Calculated properties

Cu3ZrO4 (Pm-3m, No. 221); r2SCAN meta-GGA; ΔHf: -1.4 eV atom⁻¹
Sc2CoGaSe (P4/nmm, No. 129); r2SCAN meta-GGA (remark: metallic, and in good metals electrons carry most of the heat); Pugh ratio (K/G): 1.55; P-wave velocity VP: 5.47 km s⁻¹; transverse sound velocity: 3.22 km s⁻¹; mean acoustic wave velocity: 3.56 km s⁻¹; θD: 404 K; theoretical minimum κL: 0.96 W/mK
La3RuIn3Ge2 (P-62m, No. 189); r2SCAN meta-GGA; EFG tensor eigenvalue Vzz for Ge: -11.1 ×10²¹ V/m²; (Vxx − Vyy)/Vzz at the Ge site: 0.00; magnitude of CQ(Ge): 52.8 MHz; highest NQR transition frequency for Ge: 8.80 MHz
monoclinic Ba2BiTaO6; TASK; strong optical absorption onset E_onset at 10 μm⁻¹: 4.268 eV; reflectance R at λ = 589 nm: 13.56 %; refractive index at 589 nm: 2.166; extinction coefficient at 589 nm: 0.000; refractive index at 193 nm: 2.636; extinction coefficient at 193 nm: 1.317
h-boron nitride (P63/mmc, No. 194), initially P63/mmc; DFT-LDA; volume per atom: 9 Å^3/atom; vs experiment: volume = 9.04 Å³/atom (diffraction)
P42/mnm MoO2 (100) with a P4/nmm BiOCl (001) overlayer; r²SCAN+rVV10 (remark: this method missed its lab check); static dielectric constant ε⊥ of the film perpendicular to its plane: 11.8
Ag5CuF8 (I-4, No. 82); r²SCAN shifted to the HSE06 gap; n⊥c (λ = 589 nm): 1.81; n (E ∥ c, λ = 589 nm): 1.40
NaYMgWO6 (P21, No. 4); r2SCAN meta-GGA; gravimetric heat capacity at constant volume (298 K): 0.458 kJ/(kg K)
Y6Sb3As2Te (C2/m); r²SCAN+rVV10; occupation n_4d per Y atom: 2.0; occupation n_5s per Sb atom: 1.5; occupied Sb 5s band center relative to the Fermi level: -9.53 eV; occupation n_5p per Sb atom: 3.9; occupied Sb 5p band center relative to the Fermi level: -2.61 eV; occupation n_4s per As atom: 1.5
LiTl2CoF6 (Immm); r²SCAN+U; unsigned on-site spin magnetic moment (Co, w/ SOC): 3.13 Bohr magnetons
MgWF6 (R-3); HSE06 hybrid DFT; maximum magnitude of the atomic-sphere moment μ(W): 0.96 Bohr magnetons
ZrTiSb (P4/nmm, No. 129), 121Sb Mössbauer spectrum; r2SCAN meta-GGA; isomer shift (IS) at the Sb site relative to InSb: 2.50 mm/s; e²qQ for Sb: -0.17 mm/s; EFG tensor eigenvalue Vzz for Sb: 0.39 ×10²¹ V/m²; (Vxx − Vyy)/Vzz at the Sb site: 0.61